{"compound": "tetragonal ordered PbSe₀.₅Te₀.₅", "space_group": "No. 129", "method": "rev-vdW-DF2", "volume [Å3/atom]": 32.0}
{"compound": "tetragonal MgLaSn", "space_group": "No. 139", "method": "HSE06", "volume [Å3/atom]": 28.8}
{"compound": "RbEu2F8", "space_group": "C2/m", "method": "r²SCAN", "volume [Å3/atom]": 15.0}
{"compound": "tetragonal Tl₂SrTe₂", "space_group": "No. 129", "method": "rev-vdW-DF2", "volume [Å3/atom]": 35.2}
{"compound": "orthorhombic Mn₅Sn₆", "space_group": "No. 71", "method": "PBEsol", "remark": "not the ground state", "volume [Å3/atom]": 18.1}
{"compound": "tetragonal Sb₂O₂Se", "space_group": "No. 139", "method": "SevenNet-0 (machine-learned potential)", "volume [Å3/atom]": 17.3}
{"compound": "K2AlH4F", "space_group": "P4/mmm", "method": "r²SCAN", "volume [Å3/atom]": 15.9}
{"compound": "rhombohedral CsLi₂BiBr₆", "space_group": "No. 148", "method": "PBEsol", "volume [Å3/atom]": 35.8}
{"compound": "NbCo10B3", "space_group": "Fm-3m", "method": "r²SCAN", "volume [Å3/atom]": 10.1}
{"compound": "tetragonal ScRhCu₂", "space_group": "No. 123", "method": "LDA", "volume [Å3/atom]": 13.3}
{"compound": "BaBiO3", "space_group": "Pm-3m", "method": "r²SCAN", "volume [Å3/atom]": 16.7, "measured": "BaBiO3 (C2/m): volume 16.51 Å³/atom (diffraction)"}
{"compound": "monoclinic TiIrF₅", "space_group": "No. 8", "method": "r2SCAN+U", "volume [Å3/atom]": 17.6}